Calculated properties

Zr$_3$In$_2$Si (#123) was studied in DFT (PBEsol), where its bulk elastic modulus equals 111 GPa.
TiPt (Pnma) was studied in r2SCAN meta-GGA, where its bulk elastic modulus equals 187 GPa.
Mn3Co5Ni2 (P3m1) was studied in PET-OMat-S (machine-learned potential), where its bulk elastic modulus equals 126 GPa.
Within DFT-LDA, BaSr$_2$O$_3$ (#71) is found to have a bulk elastic modulus of 96 GPa.
Within DFT (PBEsol), PdCu4Bi (F-43m) is found to have a bulk elastic modulus of 136 GPa.
Within PET-MAD-S 1.6 (machine-learned potential), Hf$_2$AgCu (#99) is found to have a bulk elastic modulus of 122 GPa.
ScGaO$_3$ (#33) was studied in r2SCAN+rVV10, where its bulk elastic modulus equals 175 GPa.
Mg$_2$CdZn$_2$S$_5$ (#4) was studied in r2SCAN meta-GGA, where its bulk elastic modulus equals 67 GPa.
Ba$_2$TlVO$_6$ (#87) was studied in HSE06 hybrid DFT (remark: doubtful), where its bulk elastic modulus equals 149 GPa.
Within r2SCAN+rVV10, Ba4In2Te2S5 (P4/mbm) is found to have a bulk elastic modulus of 39 GPa.
In the lab, Sc2O3 (Ia-3) shows a bulk modulus of 198 GPa (single crystal, equation of state). C-type Sc$_2$O$_3$ was studied in MS2, where its bulk elastic modulus equals 180 GPa.
Within r2SCAN+rVV10, In$_2$Sb (#164) is found to have a bulk elastic modulus of 42 GPa.
Measurements on GaSe (P-6m2) find a bulk modulus of 34 GPa (give or take 2, by compression). Within r2SCAN+rVV10, γ-GaSe is found to have a bulk elastic modulus of 32 GPa.
Within r2SCAN meta-GGA, Hf$_4$ZrCu (#123) is found to have a bulk elastic modulus of 109 GPa.
Within r2SCAN meta-GGA, Ca2Hf3S8 (C2/m) is found to have a bulk elastic modulus of 60 GPa.
AlGaS2 (Cm) was studied in rVV10, where its bulk elastic modulus equals 35 GPa.